Benchmark for cubic pyrochlore Cd2Re2O7

Volume: calculated: SevenNet-l3i5 (machine-learned potential) 12.71 Å³/atom; HSE06 hybrid DFT 12.1 Å³/atom; HSE06+D3 11.88 Å³/atom; r2SCAN0 11.91 Å³/atom; MACE-MPA-0 (machine-learned potential) 12.64 Å³/atom; DFT (PBEsol) 12.3 Å³/atom; DFT-LDA 11.83 Å³/atom; r2SCAN meta-GGA 12.17 Å³/atom; PBE0 12.09 Å³/atom; BEEF-vdW 12.75 Å³/atom; vdW-DF2 13.29 Å³/atom; revTPSS 12.24 Å³/atom; B3LYP 12.57 Å³/atom; RPBE 12.94 Å³/atom | measured: 12.13 Å³/atom (diffraction)
Band gap: calculated: HSE06, corrected for spin-orbit coupling 0.00 eV; PBE0 0.00 eV; MS2 0.00 eV; HSE06 hybrid DFT 0.00 eV; r2SCAN+rVV10 0.00 eV; B3LYP 0.97 eV; DFT (PBEsol) 0.00 eV; HSE03 0.00 eV; r2SCAN meta-GGA 0.00 eV; DFT-LDA 0.00 eV; r2SCAN+D3 0.00 eV; revTPSS 0.00 eV; DFT (PBE) 0.00 eV; vdW-DF3-opt2 0.00 eV | measured: 0 eV (pyrochlore, a metal, no gap)
Lattice constant a: calculated: r2SCAN+rVV10 10.2 Å; r2SCAN+D3 10.21 Å; HSE06 hybrid DFT 10.21 Å; MS2 10.22 Å; PBE0 10.21 Å; r2SCAN0 10.16 Å; HSE06+D3 10.15 Å; DFT-LDA 10.13 Å; HSEsol 10.13 Å; r2SCAN meta-GGA 10.23 Å; r2SCANh 10.2 Å; DFT (PBEsol) 10.27 Å; r2SCAN+D4 10.23 Å | measured: 10.219 Å (pyrochlore, single crystal, single-crystal X-ray diffraction); 10.226 Å (Ca2Nb2O7 type, 298 K)
Debye temperature: calculated: BEEF-vdW 427 K; revPBE 419 K; vdW-DF2 411 K; r2SCAN meta-GGA 460 K; RPBE 418 K; r2SCAN+D3 461 K; B3LYP 461 K; r2SCAN+rVV10 460 K; revPBE+D3 415 K | measured: 458 K; 485 K (alpha-pyrochlore, calorimetric, from low-temperature heat capacity)
Density: calculated: DFT (PBEsol) 8.707 g/cm³; r2SCAN+rVV10 8.88 g/cm³; r2SCAN meta-GGA 8.79 g/cm³ | measured: 8.82 g/cm³ (pyrochlore, single crystal, pycnometry)